Computed values

formula & space group & expt. & theory & result \\
\hline
MnPt5 & Cmmm & - & MACE-MPA-0 (machine-learned potential) & Voigt–Reuss–Hill shear modulus 76.76 GPa; isotropic Young's modulus in the Voigt–Reuss–Hill (VRH) scheme 207.5 GPa; VRH Poisson's ratio 0.352; isotropic aggregate VP 4.250 km/s; polycrystalline transverse sound velocity 2.033 km/s; ΘD (elastic) 273.8 K \\
LuSc2InN4 & Pmmm & - & PET-OMat-S (machine-learned potential) & Voigt–Reuss–Hill shear modulus 117.8 GPa; isotropic Young's modulus in the Voigt–Reuss–Hill (VRH) scheme 290.4 GPa; VRH Poisson's ratio 0.233; isotropic aggregate VP 6.814 km/s; polycrystalline transverse sound velocity 4.019 km/s; ΘD (elastic) 572.7 K \\
LuGaO3 & Imma, No. 74 & - & DFT (r2SCAN) & Voigt–Reuss–Hill shear modulus 56.05 GPa; isotropic Young's modulus in the Voigt–Reuss–Hill (VRH) scheme 151.7 GPa; VRH Poisson's ratio 0.353; isotropic aggregate VP 5.259 km/s; polycrystalline transverse sound velocity 2.507 km/s \\
InAl2NAs2 & P3m1, No. 156 & - & DFT (PBEsol) & Voigt–Reuss–Hill shear modulus 37.42 GPa; isotropic Young's modulus in the Voigt–Reuss–Hill (VRH) scheme 97.52 GPa; elastic stiffness constant C11 139.2 GPa; elastic stiffness constant C12 55.98 GPa; elastic stiffness constant C13 46.90 GPa; elastic stiffness constant C33 165.4 GPa \\
VTiSi & I4/mmm, No. 139 & - & MACE-MPA-0 (machine-learned potential) & Voigt–Reuss–Hill shear modulus 67.44 GPa; isotropic Young's modulus in the Voigt–Reuss–Hill (VRH) scheme 174.0 GPa; elastic stiffness constant C11 166.9 GPa; elastic stiffness constant C12 130.4 GPa; elastic stiffness constant C13 88.88 GPa; elastic stiffness constant C33 309.4 GPa \\
Ru4Al3Sn & Pmmm, No. 47 & - & PET-OMat-S (machine-learned potential) & Voigt–Reuss–Hill shear modulus 95.36 GPa; isotropic Young's modulus in the Voigt–Reuss–Hill (VRH) scheme 245.5 GPa; VRH Poisson's ratio 0.287; isotropic aggregate VP 6.064 km/s; polycrystalline transverse sound velocity 3.311 km/s; ΘD (elastic) 451.8 K \\
In3GaAl2N6 & Cm, No. 8 & - & PET-MAD-S 1.6 (machine-learned potential) & Voigt–Reuss–Hill shear modulus 83.95 GPa; isotropic Young's modulus in the Voigt–Reuss–Hill (VRH) scheme 215.7 GPa; highest Γ-point phonon frequency of the simulation cell 719.2 cm⁻¹; configurational energy relative to the ordered Pm structure containing 50% unlike pairs 0.266 meV atom⁻¹; VRH Poisson's ratio 0.285; theoretical Vickers hardness (Hv, empirical model) 12.68 GPa \\
zircon-type YVO4 & - & Young's modulus = 133 GPa, C11 = 244.5 GPa (zircon, 300 K, ultrasonic), C12 = 48.9 GPa, C13 = 81.2 GPa, C33 = 313.7 GPa (zircon, 300 K, ultrasonic) & PET-OMAD-S (machine-learned potential) & Voigt–Reuss–Hill shear modulus 49.55 GPa; isotropic Young's modulus in the Voigt–Reuss–Hill (VRH) scheme 132.3 GPa; elastic stiffness constant C11 238.7 GPa; elastic stiffness constant C12 49.84 GPa; elastic stiffness constant C13 83.84 GPa; elastic stiffness constant C33 306.4 GPa \\